Compound  Symmetry  System  Theory  Remark  Result  observed
Sr₆ZnNb₂O₁₂  #12  -  r2SCAN meta-GGA  -  n(Zn 3d) per atom summed over filled states 9.9; Zn 3d-band center vs. VBM (occupied states) -4.29 eV; n(Nb 4d) per atom summed over filled states 2.6; Nb 4d-band center vs. VBM (occupied states) -4.39 eV; n(O 2p) per atom summed over filled states 5.2; O 2p-band center vs. VBM (occupied states) -2.46 eV  -
LaHf₂Rh₂  #139  -  r2SCAN meta-GGA  -  ρ × λ (worst axis) 21.6 ×10⁻¹⁶ Ω m²  -
Sc₆CoAs₂  #189  -  r2SCAN meta-GGA  -  As quadrupolar coupling constant C_Q (absolute value) 5.61 MHz; highest nuclear quadrupole resonance frequency of arsenic 2.80 MHz  -
Ag₂InAsS₄  #1  -  r2SCAN meta-GGA  -  effective mass of electrons 0.83 mₑ  -
C₇H₁₂N₂O₆  #4  -  r2SCAN+rVV10  -  effective mass of electrons 2.00 mₑ  -
InPd₂SnBi  #12  -  HSE06 hybrid DFT  -  atomic volume 22 Å³/atom  -
In₂Al₅P₅Sb₂  #160  -  HSE06 hybrid DFT  -  calculated smallest direct gap 1.189 eV  -
AlTiN2  P4/mmm  -  r2SCAN meta-GGA  -  magnetization M 0.0 μ_B/atom  -
La₂RhSe  #123  -  MACE-MPA-0 (machine-learned potential)  -  atomic volume 27 Å³/atom  -
rutile iron dioxide  -  -  r2SCAN meta-GGA  -  atomic volume 10 Å³/atom  FeO2 (P1): volume 14.21 Å³/atom (diffraction)
CsK2AlF6  P21/c  -  r2SCAN meta-GGA  -  mean Bader charge on cesium atoms 0.93 e; mean Bader charge on potassium atoms 0.90 e; mean Bader charge on aluminum atoms 2.64 e; mean Bader charge on fluorine atoms -0.89 e  -
Rb₂ZrCl₆ (rubidium hexachlorozirconate)  #148  +3.6% biaxial strain in the (11-20) plane  vdW-DF-cx  doubtful  minimum optical phonon frequency ω_min at the Γ point (imaginary modes negative) 15.29 cm^-1  -